First-principles data

formula	space group	system	experiment	theory	remark	result
TbCuAl	Imma	-	-	r2SCAN meta-GGA	4f levels left out	calculated band gap 0.0 eV
Cu2ReBr6	R-3	atomically thin sheet, 2L	-	rev-vdW-DF2	-	cleavage energy 0.3 J/m2
Hg3SnF6	R-3	-	-	r2SCAN meta-GGA	-	density 7.75 g/cm³; energy above competing phases 25 meV/atom; cohesive energy 2.91 eV/atom
ZnTe:N ([N] = 10^16.89 cm⁻³, growth temperature 1000 °C, anion share 0.31)	-	-	-	VASP (PBEsol)	-	log10 of the holes per cm³ 18.61; acceptor level 0.0447 eV; log10 of the compensating charge per cm³ 14.15; supersaturation -0.343 eV
MgSnP	P4/nmm	-	-	MACE-MPA-0 (machine-learned potential)	-	lowest optical phonon at the zone centre (negative if imaginary) 38.61 cm⁻¹
PtI2Br2	Cmmm	-	-	rev-vdW-DF2	-	energy of formation -0.1 eV/atom
HfVS4	P2/m	atomically thin sheet, 2L	-	PBE+D3(BJ)	-	cleavage energy 0.5 J/m2
Ba2Ir	I4/mcm	-	-	DFT (PBE)	-	volume 35 Å³/atom
TeO2	P21/c	-	TeO2 (alpha-TeO2 (paratellurite), P41212): smallest direct gap 3.79 eV (powder, diffuse reflectance spectroscopy)	r2SCAN meta-GGA	-	calculated least direct gap 2.76 eV
Pb2CuF6	P21/c	-	-	r2SCAN+rVV10	-	largest atomic moment 0.77 μB; magnetisation 0.10 T; lead of parallel spins over the best other order 0.0 meV per magnetic atom
In4SeS3	Pm	-	-	DFT (PBEsol)	-	hole mass (harmonic mean over directions) 0.307 m_e; shear modulus (Hill average) 20.34 GPa; Young's modulus (Hill average) 50.65 GPa; Poisson's ratio (Hill average) 0.245; longitudinal speed of sound in a polycrystal 3.294 km/s
moissanite-6H (SiC)	-	-	band gap 3.0 eV (6H, indirect)	r2SCAN+rVV10	-	calculated band gap 2.4 eV
CdIn2P3H3Se	Cmc21	-	-	the Wannier-Mott model (on r2SCAN's masses and permittivity)	-	binding energy of the exciton by the Wannier-Mott model 0.046 eV; radius of the exciton by the Wannier-Mott model 25.8 Å
Rb2MnICl3	I4mm	-	-	r2SCAN+U	-	energy of formation -1.9 eV/atom
PdTl	P6/mmm	-	-	r2SCAN+rVV10	-	volume 21 Å³/atom
K2CaHfSe4	P2/c	-	-	r2SCAN+rVV10	-	density 4.64 g/cm³; cohesive energy 4.47 eV/atom
ReTcP	Pnma	-	-	r2SCAN meta-GGA	-	energy of formation -0.4 eV/atom
VGe2As	R3m	atomically thin sheet, 3L	-	DFT-LDA	-	cleavage energy 0.8 J/m2
YAuSe2	Pnma	-	-	r2SCAN+rVV10	-	density 6.97 g/cm³; cohesive energy 4.70 eV/atom
rock-salt YS	Fm-3m	at 1.5 GPa	YS (Fm-3m) at ambient pressure: band gap 0 eV (a metal, no gap)	LDA (VWN)	-	calculated band gap 0.0 eV
Li2Mg2AuCd5	R-3m	-	-	r2SCAN, for the best-conducting or the mean polarisation	-	energy of the lowest plasmon for the best-conducting or the mean polarisation 8.73 eV
ZnMnO3	R-3	-	-	r2SCAN+U	-	density 5.72 g/cm³
B6O	R-3m	-1% biaxial strain in the (0001) plane	-	LAK	doubtful	hole mass (harmonic mean over directions) 0.527 m_e
CsK5Te3	P3m1	-	-	r2SCAN+rVV10	-	density 2.78 g/cm³; energy above competing phases 34 meV/atom; cohesive energy 2.63 eV/atom